Calculated properties

Crystal  Space group  Functional  Result  experiment
AuRhMg2  P4/mmm, tetragonal  DFT (r2SCAN)  plasma energy 5.4 eV; root mean square Fermi speed 0.84 ×10⁶ m/s; states of both spins at Fermi level 0.25 per eV per atom; electron phonon coupling lambda 0.15; transport electron phonon coupling 0.16; phonon energy below which half of the transport coupling lies 9.3 meV  -
L12 ScGa3  Pm-3m  DFT (r2SCAN)  plasma energy 7.1 eV; root mean square Fermi speed 0.85 ×10⁶ m/s; coupling weighted logarithmic mean phonon energy 17 meV; coupling weighted root mean square phonon energy 20 meV; lambda times mean square phonon energy 230 meV²; phonon energy below which half of lambda lies 17 meV  -
Ni20Fe3B6  Fm-3m, cubic  DFT (PBEsol)  plasma energy (carriers by spin, majority) 2.5 eV; states at Fermi level (carriers by spin, majority) 0.22 per eV per atom; electron phonon coupling lambda (carriers by spin, majority) 0.16; transport electron phonon coupling (carriers by spin, majority) 0.16; plasma energy (carriers by spin, minority) 1.6 eV; states at Fermi level (carriers by spin, minority) 0.37 per eV per atom  -
AuNiHf  I4mm, tetragonal  PBEsol+SOC  plasma energy 4.3 eV; root mean square Fermi speed 0.54 ×10⁶ m/s; states of both spins at Fermi level 0.38 per eV per atom; electron phonon coupling lambda 0.22; transport electron phonon coupling 0.24; phonon energy below which half of the transport coupling lies 15 meV  -
TbRu3B2  P6/mmm  DFT (r2SCAN)  plasma energy (a) 4.0 eV; plasma energy (c) 5.5 eV  -
Ni9Ti2Zr  R-3m, rhombohedral  DFT (r2SCAN)  plasma energy 2.0 eV; root mean square Fermi speed 0.27 ×10⁶ m/s; states of both spins at Fermi level 0.24 per eV per atom; electron phonon coupling lambda 0.08; transport electron phonon coupling 0.09; phonon energy below which half of the transport coupling lies 25 meV  -
V2GeC MAX phase  -  DFT (r2SCAN)  plasma energy 4.2 eV; root mean square Fermi speed 0.34 ×10⁶ m/s; states of both spins at Fermi level 0.68 per eV per atom; electron phonon coupling lambda 0.49; transport electron phonon coupling 0.57; phonon energy below which half of the transport coupling lies 32 meV  -
Al16Pd7Ti6  Fm-3m, cubic  DFT (r2SCAN)  plasma energy 2.7 eV; root mean square Fermi speed 0.38 ×10⁶ m/s; coupling weighted logarithmic mean phonon energy 12 meV; coupling weighted root mean square phonon energy 18 meV; lambda times mean square phonon energy 210 meV²; phonon energy below which half of lambda lies 12 meV  -
WPt  Pmma  DFT (r2SCAN)  plasma energy 5.2 eV; root mean square Fermi speed 0.52 ×10⁶ m/s; coupling weighted logarithmic mean phonon energy 17 meV; coupling weighted root mean square phonon energy 18 meV; lambda times mean square phonon energy 110 meV²; phonon energy below which half of lambda lies 17 meV  -
RuNb7  I4/mmm, tetragonal  DFT (r2SCAN)  plasma energy 6.6 eV; root mean square Fermi speed 0.59 ×10⁶ m/s; states of both spins at Fermi level 0.81 per eV per atom; electron phonon coupling lambda 0.50; transport electron phonon coupling 0.49; phonon energy below which half of the transport coupling lies 20 meV  -
RuDyAsO  P4/nmm, tetragonal  DFT (r2SCAN)  plasma energy 2.8 eV; root mean square Fermi speed 0.46 ×10⁶ m/s; coupling weighted logarithmic mean phonon energy 15 meV; coupling weighted root mean square phonon energy 21 meV; lambda times mean square phonon energy 91 meV²; phonon energy below which half of lambda lies 18 meV  -
sudburyite (PdSb)  -  PBEsol+SOC  plasma energy 6.6 eV; root mean square Fermi speed 0.86 ×10⁶ m/s; states of both spins at Fermi level 0.44 per eV per atom; electron phonon coupling lambda 0.53; transport electron phonon coupling 0.58; phonon energy below which half of the transport coupling lies 7.9 meV  -
ZnCu3Ca4  Pmm2, orthorhombic  DFT (r2SCAN)  plasma energy 4.3 eV; root mean square Fermi speed 0.54 ×10⁶ m/s; states of both spins at Fermi level 0.59 per eV per atom; electron phonon coupling lambda 0.27; transport electron phonon coupling 0.27; phonon energy below which half of the transport coupling lies 12 meV  -
Mg4IrCu  I422  DFT (r2SCAN)  plasma energy 2.6 eV; root mean square Fermi speed 0.52 ×10⁶ m/s; states of both spins at Fermi level 0.18 per eV per atom; electron phonon coupling lambda 0.12; transport electron phonon coupling 0.12; phonon energy below which half of the transport coupling lies 15 meV  -
Zn3Ag2La  P6/mmm, hexagonal  DFT (r2SCAN)  plasma energy 5.1 eV; root mean square Fermi speed 0.64 ×10⁶ m/s; states of both spins at Fermi level 0.46 per eV per atom; electron phonon coupling lambda 0.59; transport electron phonon coupling 0.56; phonon energy below which half of the transport coupling lies 9.1 meV  -
Ti5As3  Pnma, orthorhombic  DFT (PBEsol)  plasma energy 1.6 eV; root mean square Fermi speed 0.15 ×10⁶ m/s; states of both spins at Fermi level 0.72 per eV per atom; electron phonon coupling lambda 0.61; transport electron phonon coupling 0.60; phonon energy below which half of the transport coupling lies 18 meV  -
ZnPdCaSi2  I-4m2, tetragonal  DFT (r2SCAN)  plasma energy (a) 5.1 eV; plasma energy (c) 5.5 eV  -
InSb-IV  Cmcm, orthorhombic  DFT (r2SCAN)  plasma energy 6.4 eV; root mean square Fermi speed 1.07 ×10⁶ m/s; coupling weighted logarithmic mean phonon energy 7.0 meV; coupling weighted root mean square phonon energy 9.1 meV; lambda times mean square phonon energy 76 meV²; phonon energy below which half of lambda lies 7.1 meV  -
Zr3ScO  Pm-3m, cubic  DFT (r2SCAN)  plasma energy 4.2 eV; root mean square Fermi speed 0.35 ×10⁶ m/s; states of both spins at Fermi level 1.04 per eV per atom; electron phonon coupling lambda 0.80; transport electron phonon coupling 0.82; phonon energy below which half of the transport coupling lies 17 meV  -
rock-salt BiSc  -  PBEsol+SOC  plasma energy 2.8 eV; root mean square Fermi speed 0.59 ×10⁶ m/s; coupling weighted logarithmic mean phonon energy 14 meV; coupling weighted root mean square phonon energy 18 meV; lambda times mean square phonon energy 47 meV²; phonon energy below which half of lambda lies 22 meV  -
PdBi  P63/mmc  PBEsol+SOC  plasma energy (a) 6.2 eV; plasma energy (c) 5.6 eV  -
Rh4Zr3  R-3, rhombohedral  DFT (r2SCAN)  plasma energy (a) 2.5 eV; plasma energy (c) 2.6 eV  -
B11 AgTi  P4/nmm, tetragonal  DFT (r2SCAN)  plasma energy 4.4 eV; root mean square Fermi speed 0.63 ×10⁶ m/s; states of both spins at Fermi level 0.33 per eV per atom; electron phonon coupling lambda 0.17; transport electron phonon coupling 0.18; phonon energy below which half of the transport coupling lies 16 meV  -
Sc4ZnAl3  R-3m  DFT (r2SCAN)  plasma energy 3.5 eV; root mean square Fermi speed 0.45 ×10⁶ m/s; coupling weighted logarithmic mean phonon energy 19 meV; coupling weighted root mean square phonon energy 24 meV; lambda times mean square phonon energy 100 meV²; phonon energy below which half of lambda lies 22 meV  -
Rh2CuSe4  Fd-3m, cubic  DFT (r2SCAN)  plasma energy 2.0 eV; root mean square Fermi speed 0.18 ×10⁶ m/s; coupling weighted logarithmic mean phonon energy 13 meV; coupling weighted root mean square phonon energy 17 meV; lambda times mean square phonon energy 240 meV²; phonon energy below which half of lambda lies 12 meV  -
Ni4Mo  I4/m, tetragonal  DFT (r2SCAN)  plasma energy 3.3 eV; root mean square Fermi speed 0.20 ×10⁶ m/s; coupling weighted logarithmic mean phonon energy 22 meV; coupling weighted root mean square phonon energy 24 meV; lambda times mean square phonon energy 180 meV²; phonon energy below which half of lambda lies 23 meV  -
LaRh3B2  P6/mmm  DFT (r2SCAN)  plasma energy 5.2 eV; root mean square Fermi speed 0.53 ×10⁶ m/s; states of both spins at Fermi level 0.49 per eV per atom; electron phonon coupling lambda 0.83; transport electron phonon coupling 0.88; phonon energy below which half of the transport coupling lies 11 meV  electron–phonon coupling constant = 0.43 (hexagonal kagome-layered structure, by McMillan's formula, heat capacity with McMillan formula)
Au2La  P6/mmm, hexagonal  DFT (r2SCAN)  plasma energy 5.0 eV; root mean square Fermi speed 0.58 ×10⁶ m/s; coupling weighted logarithmic mean phonon energy 5.7 meV; coupling weighted root mean square phonon energy 7.9 meV; lambda times mean square phonon energy 40 meV²; phonon energy below which half of lambda lies 5.6 meV  -
Nb2B3  Cmcm, orthorhombic  DFT (r2SCAN)  plasma energy 5.7 eV; root mean square Fermi speed 0.68 ×10⁶ m/s; states of both spins at Fermi level 0.27 per eV per atom; electron phonon coupling lambda 0.41; transport electron phonon coupling 0.41; phonon energy below which half of the transport coupling lies 29 meV  -
A15 Fe  -  DFT (PBEsol)  plasma energy (carriers by spin, majority) 2.1 eV; states at Fermi level (carriers by spin, majority) 0.55 per eV per atom; electron phonon coupling lambda (carriers by spin, majority) 0.24; transport electron phonon coupling (carriers by spin, majority) 0.30; plasma energy (carriers by spin, minority) 2.1 eV; states at Fermi level (carriers by spin, minority) 0.17 per eV per atom  -
PdSmSb2  P4/nmm, tetragonal  DFT (r2SCAN)  plasma energy 4.3 eV; root mean square Fermi speed 0.54 ×10⁶ m/s; states of both spins at Fermi level 0.57 per eV per atom; electron phonon coupling lambda 0.81; transport electron phonon coupling 0.79; phonon energy below which half of the transport coupling lies 9.4 meV  -
NiAs-type ScTe  P63/mmc  PBEsol+SOC  plasma energy (a) 2.9 eV; plasma energy (c) 3.7 eV  -